First-principles data

* CsAgPu2S4 [Cmcm]: r2SCAN+rVV10 electron density of states mass 5.4 m_e, effective density of conduction states at 300 K 3.1e+20 per cm³, distance to the next conduction band of its spin 0.00 eV, distance to the conduction bottom of the other spin 0.96 eV, hole mass 0.66 m_e, hole density of states mass 0.37 m_e
* ScAsSe [I4/mmm]: r2SCAN (remark: metallic, and in good metals electrons carry most of the heat) bulk over shear modulus 1.69, longitudinal sound speed 5.37 km/s, transverse sound speed 3.09 km/s, mean sound speed 3.43 km/s, Debye temperature 378 K, minimum lattice thermal conductivity 0.88 W/(m K)
* cubic BaFeO3 [Pm-3m], at 6 GPa: r2SCAN+SOC density of states within about 0.2 eV of the Fermi level 0.155 states/eV per atom, largest spin moment on one atom 3.390 μB, largest orbital moment on one atom, in size 0.016 μB
* tantalum niobium manganese boride (TaNbMnB4) [Imm2], titanium replacing tantalum (Ti_{Ta}), 1 out of 5: r2SCAN density of states within about 0.4 eV of the Fermi level 0.237 states/eV per atom, spin polarisation near the Fermi level -4.58 %, net spin moment of the cell 12.82 μB, largest spin moment on one atom 2.767 μB
* Bi2OS2 [C2/m]: r2SCAN+D4 exfoliation energy 24.8 meV/Å², exfoliation energy without the dispersion term 12.13 meV/Å²
* Cs2PdClF3 [Amm2]: r2SCAN shifted to the HSE06 gap refractive index at long wavelengths 1.60, electronic permittivity 2.55, refractive index at 589 nm 1.62, birefringence at long wavelengths 0.102, birefringence at 589 nm 0.113, Abbe number 43
* Na4Ca2TiAs4 [Cc]: r2SCAN+rVV10 mean Bader charge (Na) 0.81 e, mean Bader charge (Ca) 1.42 e, mean Bader charge (Ti) 1.43 e, mean Bader charge (As) -1.88 e
* Li17MnN6 [Immm]: r2SCAN density 1.61 g/cm³, energy above competing phases 41 meV/atom, cohesive energy 2.89 eV/atom
* URhGe [Pnma]: r2SCAN nearest neighbours (Rh–Ge) 2.55 Å, nearest neighbours (U–Rh) 2.83 Å
* RaCa2MgSi2O8 [P-3]: r2SCAN electron density of states mass 0.39 m_e, effective density of conduction states at 300 K 6.2e+18 per cm³, distance to the next conduction band 0.71 eV, hole mass 3.8 m_e, hole density of states mass 5.7 m_e, effective density of valence states at 300 K 3.4e+20 per cm³
* V-W-Pd compound VWPd6 [P-6m2]: r2SCAN field gradient Vzz (V) 1.24 ×10²¹ V/m², field gradient's asymmetry (V) 0.00, quadrupole coupling size (V) 1.55 MHz, highest NQR line (V) 0.333 MHz, field gradient Vzz (W) -17.3 ×10²¹ V/m², field gradient's asymmetry (W) 0.00
* Ag4CdSi2S7 [Cc]: r2SCAN electron mass (at 9° from [101]) 0.20 m_e, electron mass (at 18° from [10−1]) 0.27 m_e, electron mass (along b) 0.28 m_e
* Mg-Hf-Zr compound MgHf4Zr5 [P4/mmm]: r2SCAN colour CIELAB (L*) 80, colour CIELAB (a*) 2, colour CIELAB (b*) 5, colour CIELAB (C*) 5
* Mg2Y on top of Ge(110): r2SCAN with HSE06 band edges (remark: this method failed its lab check) electron barrier 0.50 eV, hole barrier 0.15 eV
* cesium sodium vanadium oxide (Cs2NaVO4) [P21/m]: r2SCAN energy above hull 0.0 meV/atom, cohesive energy 4.69 eV/atom, density 4.32 g/cm³
* Ba-Sr-Ag compound Ba3SrAg4 [Pmm2]: r2SCAN permittivity at 633 nm (ε1) -5.1, permittivity at 633 nm (ε2) 8.9
* C10H10Br4N2Pt [C2/m]: optB88-vdW (remark: doubtful: it includes the strain energy of another functional's geometry) formation energy -0.19 eV per atom
* Mn-Co-Pt-Ni compound MnCo3Pt2Ni2 [P-4m2]: PBEsol volume 12.0 Å³ per atom
* cesium iron bromide (Cs6Fe3Br14) [P1]: r2SCAN+U+rVV10 shifted to the HSE06 gap refractive index at 589 nm (at 4° from a) 1.87, refractive index at 589 nm (at 6° from c) 1.94, refractive index at 589 nm (nearly perpendicular to the ac plane) 1.94
* Au-In-Ga compound Au2InGa [P21/m]: r2SCAN+rVV10 shear modulus 28 GPa, Young's modulus 76 GPa
* scandium oxide (Sc2O3) [C2/m]: LDA (remark: without LO-TO splitting) highest zone-center phonon 687 cm⁻¹; vs experiment: Sc2O3 (Ia-3): highest zone-centre phonon 669 cm⁻¹ (powder, Raman)
* Y5TiN6 [C2/m]: r2SCAN shear modulus 135 GPa, Young's modulus 325 GPa, Poisson ratio 0.20, density 5.85 g/cm³, hydrostatic bulk modulus 182 GPa, universal anisotropy index 0.00
* cubic CaSiO3 perovskite [Pm-3m]: r2SCANh calculated smallest direct gap 6.941 eV
* CsYZnSe3 [Cmcm], electrons: r2SCAN+SOC highest power factor over relaxation time (300 K) 7.9 ×10¹⁰ W/(m K² s), highest power factor over relaxation time (600 K) 19 ×10¹⁰ W/(m K² s), highest power factor over relaxation time (900 K) 32 ×10¹⁰ W/(m K² s)
* TaNbRu3 [Cmcm]: PET-MAD-S 1.6 (machine-learned potential) formation energy -0.30 eV per atom
* Rb4BeAsP [R3m]: PBEsol hole mass (harmonic mean over directions) 1.664 m_e
* c-BP, silicon replacing phosphorus (Si_{P}): r2SCAN with HSE06 band edges unpaired electrons (charge 0) 1, unpaired electrons (charge -1) 0.00
* potassium silver hafnium chloride (KAg2HfCl8) [P-1]: r2SCAN+rVV10 formation energy -1.52 eV per atom
* Cd2BeZnS2Se2 [Pm]: PBEsol static dielectric constant 9.5
* Pt-Cu-Au compound Pt2CuAu6 [C2/m]: r2SCAN width of hyperbolic range 0.00 eV, mean interband ε2 from 800 to 2500 nm 25
* LaCu3O2(CO3) [Pcca]: r2SCAN+rVV10 formation energy -1.64 eV per atom
* BaMgS2O8 [R-3]: SCAN+rVV10 volume 12.3 Å³ per atom